Computed values

Calculations on RbYO2 (R-3m, no. 166) (on the lattice of RbLaO2) with DFT-PBEsol yield a calculated smallest direct gap of 3.027 eV.

Calculations on Rb2CN2 (C2/m) with DFT-r2SCAN yield a calculated smallest direct gap of 3.476 eV.

Calculations on NaPt2S3 (R-3m) (on the lattice of NaPt2Se3) with r2SCAN0 yield a calculated smallest direct gap of 2.692 eV.

Calculations on SrLaCuTe3 (P2_1/m, no. 11) with DFT-HSE06 yield a calculated smallest direct gap of 1.153 eV.

With DFT-HSE06, we obtain for LiNbS2 (P-6m2, no. 187) a calculated smallest direct gap of 1.709 eV, an elastic stiffness c11 of 204.5 GPa, an elastic stiffness c12 of 50.06 GPa, an elastic stiffness c13 of 32.17 GPa, an elastic stiffness c33 of 178.1 GPa and an elastic stiffness c44 of 0.22 GPa.

Calculations on ZnN6 (P2_1/c, no. 14) (+1.5% biaxial strain in the (100) plane) with HSE06+D3(BJ) yield a calculated smallest direct gap of 5.349 eV.

Calculations on YZrNO2 (I2_12_12_1, no. 24) (at 8 GPa) with DFT-HSE06 yield a calculated smallest direct gap of 4.082 eV.

With HISS, we obtain for the (010) face of ZnTiO3 (Cmc2_1, no. 36) (20.5 Å film) a calculated smallest direct gap of 4.782 eV. When bulk ZnTiO3 (R-3) is measured, the band gap is 3.1 eV.

With DFT-HSE06, we obtain for Mg2Pb2S3Se (Cmm2, no. 35) a calculated smallest direct gap of 1.940 eV and a hole effective mass (harmonic mean over directions) of 0.516 m₀.

Calculations on HfTiSSe2Te (Pm) (+6.75% shear strain between [001] and [010]) with HSE06+D3(BJ) (remark: doubtful: the cells may differ in a second way, such as a distortion that only some of them made, so their differences needn't come from the stated change) yield a calculated smallest direct gap of 0.858 eV.

Calculations on SiP (P-3m1, no. 164) (+2% biaxial strain in the (0001) plane, other dimensions held) with DFT (LDA) yield a calculated smallest direct gap of 1.501 eV. Measurements on unstrained SiP (Cmc21) find a band gap of 1.71 eV.

With DFT-HSE06, we obtain for α-quartz SiO2 (P3_221, no. 154) (+2.4% shear strain between [11-20] and [0001]) a calculated smallest direct gap of 8.005 eV, a median optical transition energy E_med of 15.88 eV, an E_strained − E_unstrained of 1.245 meV atom⁻¹ and a shearing stress of 1.293 GPa. Measurements on unstrained SiO2 (P42/mnm) find an optical gap of 8.75 eV (single crystal, 290 K, optical absorption threshold).

With DFT-PBEsol, we obtain for the (010) surface of Tl2PdHgCl6 (C2/m) (10.2 Å film) a calculated smallest direct gap of 1.388 eV.

Calculations on BaSrSi4 (F-43m, no. 216) with MS-PBEl yield a calculated smallest direct gap of 0.807 eV.

With MN15, we obtain for CsSrH2F (P4/mmm, no. 123) (+2% biaxial strain in the (001) plane) a calculated smallest direct gap of 5.149 eV.

Calculations on InAlPAs (R3m, no. 160) with N12-SX yield a calculated smallest direct gap of 2.257 eV.